compound; symmetry; system; experimental value; functional; remark; result
Ba2HfTiO6; #99; O vacancy (V_O), crystallographic site 1b, atomic coordinates (0.5, 0.5, 0.96); -; DD-RSH-CAM; further charges may be stable; (+/2+) thermodynamic transition level above the valence band edge 3.70 eV
EuSc2O4; #227; -; -; DFT (r2SCAN); -; "ΔE_hull 45 meV atom⁻¹; atomisation energy per atom 6.69 eV per atom; calculated density 5.20 g/cm³"
YMnF7; #14; -; -; r2SCAN+U; -; "first-order pressure coefficient of the electronic gap 42.2 meV/GPa; theoretical V(dE_g/dV) -2.54 eV; theoretical volume deformation potential of the minimum direct band gap -2.48 eV; volume scaling exponent of the magnetic moment 0.07; bulk modulus B 60.2 GPa"
Li2PdO2; #71; -; -; DFT (r2SCAN); -; "DOS effective mass m_d* of the conduction band 2.1 m_0; effective density of states in the conduction band at 300 K 7.4e+19 per cm³; spacing of the two lowest CBs 3.86 eV; effective mass of a hole (m*_h) 2.4 m_0; density of states effective mass of holes 6.3 m_0; effective density of states in the valence band at 300 K 4e+20 per cm³"
Hf2Pd2Au; #63; -; -; DFT (r2SCAN); -; compression modulus 163 GPa
YZr2Ni; #99; -; -; DFT (r2SCAN); -; "electric field gradient V_zz at Y -9.25 ×10²¹ V/m²; η_Q(Y) 0.00; electric field gradient V_zz at Ni -3.37 ×10²¹ V/m²; η_Q(Ni) 0.00; magnitude of the Ni quadrupole coupling constant 13.2 MHz; highest NQR transition frequency for Ni 6.60 MHz"
infinite-layer CaCuO2; -; -; bulk modulus = 96 GPa; DFT (r2SCAN); -; "first-order pressure coefficient of the electronic gap -1.4 meV/GPa; theoretical V(dE_g/dV) 0.18 eV; theoretical volume deformation potential of the minimum direct band gap -0.73 eV; volume scaling exponent of the magnetic moment 0.25; bulk modulus B 128 GPa"
AgBiOSe; P4/nmm; +3% biaxial strain in the (110) plane; -; mBJ; -; theoretical minimum vertical band gap 1.162 eV